First-principles data

Crystal & Symmetry & Case & Method & Remark & Phonon-induced electrical resistivity parallel to the basal plane at 300 K [micro-ohm cm] & Phonon-limited resistivity along the c axis at 300 K [micro-ohm cm] & Electron-phonon coupling constant λ & 300 K electron mean free path [nm] & experimental value \\
\hline
La2Si2Te & R-3m & on the lattice of La2Ge2Te & DFT (PBEsol) & - & 37.53 & 381.0 & 0.675 & 4.224 & - \\
PdTi$_{2}$Zr & P4/mmm, tetragonal & - & DFT (r2SCAN) & - & 34.72 & 63.81 & 0.513 & 3.188 & - \\
Al$_{4}$Cu$_{2}$Rh & I4/mmm, tetragonal & - & DFT (r2SCAN) & - & 12.40 & 11.85 & 0.413 & 10.27 & - \\
Al$_{2}$CuAg & I$\bar{4}$m2, tetragonal & using the AgCuZn$_{2}$ cell parameters & DFT (r2SCAN) & - & 8.293 & 10.64 & 0.433 & 10.94 & - \\
Ti$_{6}$BSb$_{2}$ & P$\bar{6}$2m, hexagonal & - & DFT (r2SCAN) & doubtful & 176.1 & 31.90 & 0.198 & 6.706 & - \\
Al$_{3}$AgNi$_{2}$ & P4/mmm, tetragonal & - & DFT (r2SCAN) & - & 6.695 & 8.028 & 0.306 & 16.97 & - \\
ZnNiLaGe & R3m, rhombohedral & - & DFT (r2SCAN) & - & 39.24 & 101.2 & 0.785 & 3.792 & - \\
W$_{2}$Ti$_{2}$C$_{3}$ & I4/mmm, tetragonal & - & DFT (r2SCAN) & - & 38.45 & 58.08 & 0.840 & 2.667 & - \\
Al$_{2}$PtBa & R3m, rhombohedral & - & DFT (r2SCAN) & - & 50.33 & 158.1 & 1.178 & 4.204 & - \\
HfIr2In & P4/mmm & - & DFT (r2SCAN) & - & 30.47 & 3.391 & 0.144 & 19.48 & - \\
PdCu & P3m1, trigonal & using the RhPd cell parameters & DFT (PBEsol) & - & 4.343 & 5.759 & 0.163 & 19.79 & unstrained PdCu (Pm-3m): resistivity 5.48 μΩ cm (polycrystal, 295 K, resistometry) \\
Zn$_{4}$LaBa & P6/mmm, hexagonal & - & DFT (PBEsol) & doubtful & 79.61 & 398.3 & 1.935 & 1.942 & - \\
W$_{2}$Nb$_{5}$ & R$\bar{3}$m, rhombohedral & - & DFT (r2SCAN) & - & 14.73 & 15.57 & 0.675 & 5.077 & - \\
YNbGa & P4/nmm & on the lattice of YNbSi & DFT (PBEsol) & - & 27.63 & 75.10 & 0.407 & 4.768 & - \\